{"compound": "spinel LiTi₂O₄", "system": "double counting: following, kelvin: 600", "method": "PBEsol+DMFT at 600 K, paramagnetic", "paramagnetic DMFT band gap [eV]": 0.0, "mass enhancement m*/m from DFT+DMFT": 1.5, "Sommerfeld constant per formula unit calculated within DMFT [mJ/(mol K²)]": 13.1, "largest long-lived local moment of the paramagnet along a single axis from dynamical mean-field theory [Bohr magnetons]": 0.2, "largest DMFT instantaneous on-site magnetic moment (z component) [Bohr magnetons]": 1.25, "lab value": "LiTi2O4 (Fd-3m): Sommerfeld coefficient 19.18 mJ/(mol K²) (from 8 to 20 K, from the heat capacity, on a polycrystal)"}
{"compound": "perovskite LaNiO₃", "space_group": "R3̄c", "system": "double counting: fixed, kelvin: 600", "method": "PBEsol+DMFT at 600 K with a fixed double counting, paramagnetic", "paramagnetic DMFT band gap [eV]": 0.0, "mass enhancement m*/m from DFT+DMFT": 2.6, "Sommerfeld constant per formula unit calculated within DMFT [mJ/(mol K²)]": 9.9, "largest long-lived local moment of the paramagnet along a single axis from dynamical mean-field theory [Bohr magnetons]": 0.5, "largest DMFT instantaneous on-site magnetic moment (z component) [Bohr magnetons]": 1.35, "lab value": "LaNiO3 (R-3c): band gap 0 eV (a metal, no gap), Sommerfeld coefficient 11.7 mJ/(mol K²) (on a single crystal)"}
{"compound": "CaNi₃", "space_group": "R3̄m", "system": "u: 6.0, double counting: fixed, kelvin: 600", "method": "PBEsol+DMFT at 600 K with U = 6 eV and a fixed double counting, paramagnetic", "paramagnetic DMFT band gap [eV]": 0.0, "mass enhancement m*/m from DFT+DMFT": 1.5, "Sommerfeld constant per formula unit calculated within DMFT [mJ/(mol K²)]": 21.0, "largest long-lived local moment of the paramagnet along a single axis from dynamical mean-field theory [Bohr magnetons]": 0.2, "largest DMFT instantaneous on-site magnetic moment (z component) [Bohr magnetons]": 0.98, "lab value": "CaNi3 (R-3m): band gap 0 eV (a metal, no gap), Sommerfeld coefficient 36.28 mJ/(mol K²) (with spin fluctuations fitted by a separate term, at a low temperature, by heat-pulse relaxation calorimetry, on a single crystal)"}
{"compound": "AlB2-type chromium diboride", "system": "double counting: fixed, kelvin: 600", "method": "PBEsol+DMFT at 600 K with a fixed double counting, paramagnetic", "paramagnetic DMFT band gap [eV]": 0.0, "mass enhancement m*/m from DFT+DMFT": 3.0, "Sommerfeld constant per formula unit calculated within DMFT [mJ/(mol K²)]": 20.7, "DMFT local moment m_loc on long timescales [Bohr magnetons]": 1.2, "instantaneous local moment from dynamical mean-field theory [Bohr magnetons]": 2.21, "lab value": "CrB2 (P6/mmm): band gap 0 eV (a metal, no gap), Sommerfeld coefficient 12.99 mJ/(mol K²) (at a low temperature, from the heat capacity, on a single crystal)"}
{"compound": "A-site-ordered perovskite calcium copper ruthenate", "system": "double counting: fixed, kelvin: 600", "method": "PBEsol+DMFT at 600 K with a fixed double counting, paramagnetic", "paramagnetic DMFT band gap [eV]": 0.0, "mass enhancement m*/m from DFT+DMFT": 1.9, "Sommerfeld constant per formula unit calculated within DMFT [mJ/(mol K²)]": 84.4, "largest long-lived local moment of the paramagnet along a single axis from dynamical mean-field theory [Bohr magnetons]": 0.8, "largest DMFT instantaneous on-site magnetic moment (z component) [Bohr magnetons]": 1.71, "lab value": "CaCu3Ru4O12 (Im-3): Sommerfeld coefficient 92 mJ/(mol K²) (above 2 K, from the low-temperature heat capacity, on a polycrystal)"}
{"compound": "divanadium carbide", "space_group": "P3̄m1", "system": "double counting: fixed, kelvin: 600", "method": "PBEsol+DMFT at 600 K with a fixed double counting, paramagnetic", "paramagnetic DMFT band gap [eV]": 0.0, "mass enhancement m*/m from DFT+DMFT": 1.2, "Sommerfeld constant per formula unit calculated within DMFT [mJ/(mol K²)]": 3.2, "largest long-lived local moment of the paramagnet along a single axis from dynamical mean-field theory [Bohr magnetons]": 0.1, "largest DMFT instantaneous on-site magnetic moment (z component) [Bohr magnetons]": 1.77, "lab value": "VC0.5 (alloy, orthorhombic, Pbcn): band gap 0 eV (a metal, no gap), Sommerfeld coefficient 2.27 mJ/(mol K²)"}